First-principles data

Formula & Space group & Method & Result & observed \\
\hline
HfZr3N & Pm-3m & r2SCAN & electron-phonon coupling parameter λep 0.52; Σλ_ν/λ for the three lowest phonon branches (ν = 1–3) 32 %; superconducting transition temperature 1.5 K; anisotropic Tc 1.8 K; McMillan superconducting critical temperature 1.7 K; Tc (Allen-Dynes) 1.7 K & - \\
hexagonal TbRu3B2 & P6/mmm & r2SCAN & electron-phonon coupling parameter λep 0.68; Σλ_ν/λ for the three lowest phonon branches (ν = 1–3) 44 %; superconducting transition temperature neglecting 4f magnetic moments 3.2 K; Tc (anisotropic gap, no 4f moments) 4.8 K; McMillan estimate of Tc with the 4f electrons treated as non-magnetic 3.8 K; Allen-Dynes superconducting critical temperature in the absence of 4f moments 3.9 K & - \\
orthorhombic La3SnTe2 & Immm & r2SCAN & electron-phonon coupling parameter λep 0.20; Σλ_ν/λ for the three lowest phonon branches (ν = 1–3) 13 %; superconducting transition temperature 0.00 K; anisotropic Tc 0.00 K; phonon-enhanced Sommerfeld coefficient 6.4 mJ/(K² mol of formula units); N(EF) for both spins 0.37 per eV per atom & - \\
V2WMo2 & R-3m & PBEsol with spin–orbit coupling & electron-phonon coupling parameter λep 0.25; Σλ_ν/λ for the three lowest phonon branches (ν = 1–3) 22 %; superconducting transition temperature 0.00 K; anisotropic Tc 0.00 K; phonon-enhanced Sommerfeld coefficient 8.5 mJ/(K² mol of formula units); N(EF) for both spins 0.58 per eV per atom & - \\
hexagonal Y3Mg3Pt2Cu & P-62m & PBEsol with spin–orbit coupling & electron-phonon coupling parameter λep 0.42; Σλ_ν/λ for the three lowest phonon branches (ν = 1–3) 21 %; superconducting transition temperature 0.32 K; anisotropic Tc 0.33 K; McMillan superconducting critical temperature 0.37 K; Tc (Allen-Dynes) 0.38 K & - \\
tetragonal MnRh4In3 & P4/mmm & PBEsol & electron-phonon mass enhancement parameter λ of minority-spin carriers 0.071; minority-spin transport electron-phonon coupling constant 0.073 & - \\
tetragonal Hf2Au & I4/mmm & r2SCAN & electron-phonon coupling parameter λep 0.27; Σλ_ν/λ for the three lowest phonon branches (ν = 1–3) 72 %; superconducting transition temperature 0.00 K; anisotropic Tc 0.00 K; phonon-enhanced Sommerfeld coefficient 2.4 mJ/(K² mol of formula units); N(EF) for both spins 0.27 per eV per atom & - \\
A15 W3Si & - & PBEsol with spin–orbit coupling & electron-phonon coupling parameter λep 0.46; Σλ_ν/λ for the three lowest phonon branches (ν = 1–3) 12 %; superconducting transition temperature 0.86 K; anisotropic Tc 0.89 K; McMillan superconducting critical temperature 0.96 K; Tc (Allen-Dynes) 0.97 K & superconducting temperature 1.2 K (A15) \\
tetragonal SrHg2In2 & I4/mmm & PBEsol with spin–orbit coupling & electron-phonon coupling parameter λep 0.49; Σλ_ν/λ for the three lowest phonon branches (ν = 1–3) 41 %; superconducting transition temperature 0.41 K; anisotropic Tc 0.41 K; McMillan superconducting critical temperature 0.49 K; Tc (Allen-Dynes) 0.50 K & - \\
YPd2In & Fm-3m & r2SCAN & electron-phonon coupling parameter λep 0.62; Σλ_ν/λ for the three lowest phonon branches (ν = 1–3) 65 %; superconducting transition temperature 1.4 K; anisotropic Tc 1.4 K; McMillan superconducting critical temperature 1.5 K; Tc (Allen-Dynes) 1.6 K & - \\
tetragonal SmIr2Ge2 & P4/nmm & r2SCAN & electron-phonon coupling parameter λep 0.70; Σλ_ν/λ for the three lowest phonon branches (ν = 1–3) 42 %; superconducting transition temperature neglecting 4f magnetic moments 2.7 K; Tc (anisotropic gap, no 4f moments) 3.0 K; McMillan estimate of Tc with the 4f electrons treated as non-magnetic 3.1 K; Allen-Dynes superconducting critical temperature in the absence of 4f moments 3.2 K & - \\
orthorhombic Mg2Cu & Fddd & r2SCAN & electron-phonon coupling parameter λep 0.19; Σλ_ν/λ for the three lowest phonon branches (ν = 1–3) 17 %; superconducting transition temperature 0.00 K; anisotropic Tc 0.00 K; phonon-enhanced Sommerfeld coefficient 2.3 mJ/(K² mol of formula units); N(EF) for both spins 0.28 per eV per atom & - \\
primitive tetragonal YRh4B4 & - & r2SCAN & electron-phonon coupling parameter λep 1.04; Σλ_ν/λ for the three lowest phonon branches (ν = 1–3) 18 %; superconducting transition temperature 13 K; anisotropic Tc 14 K; McMillan superconducting critical temperature 14 K; Tc (Allen-Dynes) 15 K & electron–phonon coupling constant 0.69 (by McMillan's formula, from Tc and Debye temperature), superconducting temperature 11.3 K (CeCo4B4 type) \\
tetragonal Cu8Si & I4/mmm & r2SCAN & electron-phonon coupling parameter λep 0.24; Σλ_ν/λ for the three lowest phonon branches (ν = 1–3) 23 %; superconducting transition temperature 0.00 K; anisotropic Tc 0.00 K; phonon-enhanced Sommerfeld coefficient 7.4 mJ/(K² mol of formula units); N(EF) for both spins 0.28 per eV per atom & - \\
hexagonal Zr4C2SbSe & P-6m2 & r2SCAN & electron-phonon coupling parameter λep 0.57; Σλ_ν/λ for the three lowest phonon branches (ν = 1–3) 46 %; superconducting transition temperature 2.0 K; anisotropic Tc 2.7 K; McMillan superconducting critical temperature 2.4 K; Tc (Allen-Dynes) 2.5 K & - \\
rhombohedral Sc4ZnAl3 & R-3m & r2SCAN & electron-phonon coupling parameter λep 0.18; Σλ_ν/λ for the three lowest phonon branches (ν = 1–3) 22 %; superconducting transition temperature 0.00 K; anisotropic Tc 0.00 K; phonon-enhanced Sommerfeld coefficient 9.6 mJ/(K² mol of formula units); N(EF) for both spins 0.43 per eV per atom & - \\
tetragonal Mg2RhAu & P4/mmm & r2SCAN & electron-phonon coupling parameter λep 0.15; Σλ_ν/λ for the three lowest phonon branches (ν = 1–3) 53 %; superconducting transition temperature 0.00 K; anisotropic Tc 0.00 K; phonon-enhanced Sommerfeld coefficient 2.7 mJ/(K² mol of formula units); N(EF) for both spins 0.25 per eV per atom & - \\
tetragonal lanthanum carbide & - & r2SCAN & electron-phonon coupling parameter λep 0.48; Σλ_ν/λ for the three lowest phonon branches (ν = 1–3) 55 %; superconducting transition temperature 1.2 K; anisotropic Tc 1.4 K; McMillan superconducting critical temperature 1.5 K; Tc (Allen-Dynes) 1.5 K & superconducting temperature 1.66 K (tI6 (CaC2 type)) \\
hexagonal dihafnium sulfide (Hf2S) & P6_3/mmc & r2SCAN & electron-phonon coupling parameter λep 0.30; Σλ_ν/λ for the three lowest phonon branches (ν = 1–3) 32 %; superconducting transition temperature 0.00 K; anisotropic Tc 0.00 K; phonon-enhanced Sommerfeld coefficient 3.6 mJ/(K² mol of formula units); N(EF) for both spins 0.39 per eV per atom & - \\
orthorhombic ScZr2 & Cmcm & r2SCAN & electron-phonon coupling parameter λep 0.43; Σλ_ν/λ for the three lowest phonon branches (ν = 1–3) 19 %; superconducting transition temperature 0.48 K; anisotropic Tc 0.51 K; McMillan superconducting critical temperature 0.54 K; Tc (Allen-Dynes) 0.55 K & - \\
CaIrSn2 & Cmcm & r2SCAN & electron-phonon coupling parameter λep 0.31; Σλ_ν/λ for the three lowest phonon branches (ν = 1–3) 23 %; superconducting transition temperature 0.00 K; anisotropic Tc 0.00 K; phonon-enhanced Sommerfeld coefficient 4.2 mJ/(K² mol of formula units); N(EF) for both spins 0.34 per eV per atom & - \\
orthorhombic Y3Rh3Ga8 & Immm & r2SCAN & electron-phonon coupling parameter λep 0.56; Σλ_ν/λ for the three lowest phonon branches (ν = 1–3) 15 %; superconducting transition temperature 1.8 K; anisotropic Tc 2.0 K; McMillan superconducting critical temperature 2.0 K; Tc (Allen-Dynes) 2.1 K & - \\
double perovskite Ba2NiOsO6 & - & PBEsol & electron-phonon mass enhancement parameter λ of minority-spin carriers 0.16; minority-spin transport electron-phonon coupling constant 0.20 & - \\
rhombohedral Ag2Al5 & R-3m & r2SCAN & electron-phonon coupling parameter λep 0.42; Σλ_ν/λ for the three lowest phonon branches (ν = 1–3) 19 %; superconducting transition temperature 0.49 K; anisotropic Tc 0.57 K; McMillan superconducting critical temperature 0.61 K; Tc (Allen-Dynes) 0.62 K & - \\